Computed values

We ran r2SCAN on Zr5Te3 in P63/mcm and found that its density ρ is 7.73 g/cc, its energy relative to the most stable decomposition products is 168 meV/atom, its cohesive energy Ec is 5.06 eV atom⁻¹ and its electronic density of states at the Fermi level N(EF) is 0.50 per eV per atom.
When GaCoPt2 in I4/mmm is calculated with r2SCAN, the density ρ is 15.44 g/cc, the energy relative to the most stable decomposition products is 2 meV/atom, the cohesive energy Ec is 5.18 eV atom⁻¹ and the electronic density of states at the Fermi level N(EF) is 0.25 per eV per atom.
We ran r2SCAN+rVV10 on Rb3SnBiH2 in R3m and found that its density ρ is 4.25 g/cc, its energy relative to the most stable decomposition products is 46 meV/atom and its cohesive energy Ec is 2.18 eV atom⁻¹.
When W2Co2Cu3O11 in P-1 is calculated with r2SCAN+U, the density ρ is 6.20 g/cc and the energy relative to the most stable decomposition products is 165 meV/atom.
When CsEuBr3 in Pnma is calculated with r2SCAN+rVV10, the density ρ is 4.46 g/cc, the energy relative to the most stable decomposition products is 19 meV/atom and the cohesive energy Ec is 3.75 eV atom⁻¹.
When FeNiO2 in I41/amd is calculated with r2SCAN+U, the density ρ is 6.26 g/cc and the energy relative to the most stable decomposition products is 76 meV/atom.
When GaLiSi2O6 clinopyroxene in C2/c is calculated with PBE, the density ρ is 3.59 g/cc, the energy relative to the most stable decomposition products is 43 meV/atom and the cohesive energy Ec is 5.66 eV atom⁻¹.
When Hf2Co17 in R-3m is calculated with r2SCAN, the density ρ is 9.94 g/cc, the cohesive energy Ec is 4.97 eV atom⁻¹ and the electronic density of states at the Fermi level N(EF) is 0.70 per eV per atom.
We ran r2SCAN+rVV10 on LiRaF3 in Pm-3m and found that its density ρ is 7.24 g/cc, its energy relative to the most stable decomposition products is -46 meV/atom and its cohesive energy Ec is 4.98 eV atom⁻¹.
Experimentally, CdAg (Pm-3m) has a = 3.332 Å (X-ray powder photographs). When CdAg in Pm-3m is calculated with PBEsol, the density ρ is 10.10 g/cc, the average nearest-neighbor distance is 2.865 Å, the lattice parameter a is 3.308 Å and the mean bond length between the Ag site and its 8 nearest neighbours is 2.865 Å.
We ran r2SCAN+rVV10 on LiEuH3 in Pm-3m and found that its density ρ is 5.30 g/cc, its energy relative to the most stable decomposition products is -11 meV/atom, its cohesive energy Ec is 2.84 eV atom⁻¹ and its electronic density of states at the Fermi level N(EF) is 0.05 per eV per atom.
We ran r2SCAN+rVV10 on CaSnO4H2 in Fdd2 and found that its density ρ is 4.58 g/cc and its cohesive energy Ec is 4.74 eV atom⁻¹.
Measurements on SnK4Se4 (orthorhombic) find a density of 3.13 g/cm³ (single crystal, calculated from X-ray cell). When SnK4Se4 in P-421c is calculated with PBE, the density ρ is 2.99 g/cc, the energy relative to the most stable decomposition products is 16 meV/atom and the cohesive energy Ec is 2.93 eV atom⁻¹.
We ran r2SCAN+rVV10 on BaI4 in Cm and found that its density ρ is 4.77 g/cc and its cohesive energy Ec is 2.83 eV atom⁻¹.
When Y2Se in P-3m1 is calculated with r2SCAN, the density ρ is 5.07 g/cc, the energy relative to the most stable decomposition products is 1 meV/atom, the cohesive energy Ec is 4.93 eV atom⁻¹ and the electronic density of states at the Fermi level N(EF) is 0.56 per eV per atom.
We ran PBE on Li2PdSi in F-43m and found that its density ρ is 4.70 g/cc, its energy relative to the most stable decomposition products is -56 meV/atom, its cohesive energy Ec is 3.42 eV atom⁻¹ and its electronic density of states at the Fermi level N(EF) is 0.35 per eV per atom.